| Crystal | Space group | Case | expt. | Method | Remark | Volume [Å³ per atom] |
|---|---|---|---|---|---|---|
| La6MgSn2S14 | P3 | - | - | r2SCAN | - | 24 |
| Mn4PdPtNi4 | P4/m | - | - | r2SCAN+rVV10 | - | 13 |
| TlSrCrCl6 | P-31c | - | - | r2SCAN+U+rVV10 | - | 29 |
| La6Pt3Ag | P21/m | - | - | r2SCAN | - | 32 |
| Ba2CdO3 | P-3m1 | - | - | LDA | - | 17 |
| TiWCN | I41md | - | - | PBEsol | - | 10 |
| La2CuAl3 | P6/mmm | - | - | r2SCAN | - | 24 |
| Ba2CaAl2As4 | C2/m | - | - | r2SCAN | - | 27 |
| LaIrInGa4 | P4/mmm | - | - | r2SCAN | - | 20 |
| CoSb3 | Im-3 | - | volume 23.69 Å³/atom (diffraction) | r2SCAN | - | 23 |
| RbGaSn | P63/mmc | - | - | r2SCAN | - | 35 |
| ZrTiS4 | Imma | - | - | SevenNet-0 (machine-learned potential) | - | 22 |
| Sb2O5 | Pbam | - | Sb2O5 (C2/c): volume 11.37 Å³/atom (diffraction) | SevenNet-0 (machine-learned potential) | - | 13 |
| KMg2BiSe | P21/c | - | - | r2SCAN+rVV10 | - | 30 |
| AgScSnS4 | Imma | - | - | r2SCAN | - | 22 |
| Pt3Ag | Cmmm | - | Pt3Ag (Pm-3m): volume 14.83 Å³/atom (diffraction) | r2SCAN | - | 16 |
| Ta | Im-3m | - | volume 18.01 Å³/atom (diffraction) | PET-MAD-S 1.6 (machine-learned potential) | - | 18 |
| BaZnOS | P3m1 | - | BaZnOS (Cmcm): volume 19.47 Å³/atom (240 K, diffraction) | HISS+SOC | - | 21 |
| GaOCl | Pca21 | - | - | HSE06+D3 | - | 20 |
| TiSn2Pt2Se10 | P3m1 | uniaxial [1-100] strain of +1.2% | - | vdW-DF2 | - | 27 |
| NaBa2BrO6 | Fm-3m | - | - | r2SCAN | - | 14 |
| In2Si9C9O4 | P3m1 | NSP calculation | - | r2SCAN+rVV10 | - | 11 |
| Sc2OsPd | P4/mmm | - | - | r2SCAN | - | 17 |
| Li6MoO6 | R-3 | - | - | MS-PBEl | - | 10 |
| SrNi2Cu3 | P6/mmm | - | - | PET-OMat-S (machine-learned potential) | - | 15 |
| EuPdPt | Imma | - | - | r2SCAN | - | 19 |
| Sc2SnGe | P21/m | - | - | r2SCAN | - | 21 |
| Al2AsPSe8 | C2 | - | - | r2SCAN+D3(BJ) | doubtful: it relaxed to a cell whose proportions differ from the given one's by over 8% | 27 |
| IrAl2 | Fm-3m | - | - | r2SCAN | - | 17 |
| In6NP4As | P3m1 | - | - | GFN1-xTB (tight binding) | - | 25 |
| Rb3KBa4Ti4Nb4O24 | Cm | - | - | r2SCAN | - | 13 |
| Ni2Co5Cu | Cmmm | - | - | EAM (force field) | - | 11 |